Mg$_2$Nb$_2$Zr in I4/mmm by DFT-HSE06 → volume 20.2 Å³/atom
molybdenum mononitride in Pm$\bar{3}$m by MS1 → volume 11.4 Å³/atom; vs experimental value: MoN (P63mc): volume = 10.01 Å³/atom (diffraction)
Co4Sb3AsS4 in P1 by DFT-r2SCAN → volume 16.1 Å³/atom
PdLi$_6$ in R$\bar{3}$m by PET-OMat-S (machine-learned potential) → volume 16.5 Å³/atom
Hf$_2$NiIr$_3$Si$_4$ in P$\bar{4}$m2 by DFT-r2SCAN → volume 15.1 Å³/atom
Na$_2$In in C222$_1$ by DFT-r2SCAN → volume 29.3 Å³/atom
Zr3Ru3SiP2 in P-62m by DFT-r2SCAN → volume 15.4 Å³/atom
CsAlGeO$_4$ in Pna2$_1$ by DFT-r2SCAN → volume 17.4 Å³/atom
LaYRuPd in F$\bar{4}$3m by PET-OMat-S (machine-learned potential) → volume 22.2 Å³/atom
CaSn$_3$Se$_4$ in Cmmm by r2SCAN+rVV10 → volume 26.9 Å³/atom
Ti2TaVN6 in P-4m2 by DFT-r2SCAN → volume 10.7 Å³/atom
CuAgAl$_2$C$_2$O$_2$Cl$_8$ in P1, -0.75% uniaxial strain along [010] by rVV10 → volume 23.4 Å³/atom
Y$_4$Pt$_2$N in Fd$\bar{3}$m by DFT-PBEsol → volume 19.9 Å³/atom
Mn$_3$Co$_4$Ga in I4/mmm by MACE-MPA-0 (machine-learned potential) → volume 12.0 Å³/atom
HfNiSi$_3$ in P2/m by SevenNet-l3i5 (machine-learned potential) → volume 14.8 Å³/atom
SrLaCuS$_3$ in Cmcm, +1.6% uniaxial strain along [010] by DFT-PBEsol → volume 23.1 Å³/atom
Al$_2$WO$_6$ in P$\bar{3}$1m by DFT-r2SCAN → volume 9.3 Å³/atom
C$_9$H$_8$BrNO$_2$ in P$\bar{1}$, at 6 GPa by r2SCAN+D3(BJ) → volume 8.2 Å³/atom; vs experimental value: C9H8BrNO2 (P-1) at ambient pressure: volume = 11.08 Å³/atom (296 K, diffraction)
RbPoS$_3$ in P$\bar{1}$ by r2SCAN+rVV10 → volume 29.4 Å³/atom
NbReMo$_2$Se$_8$ in Pmm2, -1.5% biaxial strain in the (010) plane by rVV10 → volume 20.9 Å³/atom
La2Pd2Sn in P4/mbm by DFT-r2SCAN → volume 24.8 Å³/atom
NbSeS in C2/m by rVV10 → volume 21.3 Å³/atom
Zr2PdIn in P4/mmm by DFT-r2SCAN → volume 20.1 Å³/atom
Bi$_2$Sn$_3$Sb$_6$ in R3m by vdW-DF2 → volume 36.7 Å³/atom